formula & space group & case & functional & average volume per atom [Å3/atom] & observed \\
\hline
Ti3NbAl2 & P-3m1 & - & PET-MAD-S 1.6 (machine-learned potential) & 16.6 & - \\
YZnGe & P63/mmc & - & revTPSS & 19.6 & - \\
TaWB2 & Pmc21 & - & DFT (r2SCAN) & 10.8 & - \\
HfPdNi2Ge2 & P4mm & +2% biaxial strain in the (001) plane & DFT (r2SCAN) & 14.9 & - \\
PdZn & C2/m & - & DFT (r2SCAN) & 14.1 & PdZn (P4/mmm): volume 14.06 Å³/atom (diffraction) \\
GaMo2O6 & Pc & - & r²SCAN+U & 10.9 & - \\
AgVCl6 & R-3 & - & DFT (r2SCAN) & 22.8 & - \\
Li8SrCd4 & I4/mmm & - & DFT (r2SCAN) & 21.8 & - \\
strontium tellurite (SrTeO3) & C2/m & - & hybrid DFT (HSE06) & 18.9 & SrTeO3 (C2): volume 17.89 Å³/atom (295 K, diffraction) \\
Ru2Al3 & I4/mmm & +2% strain applied along the [100] axis & hybrid DFT (HSE06) & 13.5 & - \\
Ca2ScAuO6 & Fm-3m & - & r²SCAN+D3(BJ) & 12.3 & - \\
Sn3GeSi10 & R3m & - & DFT (PBEsol) & 23.0 & - \\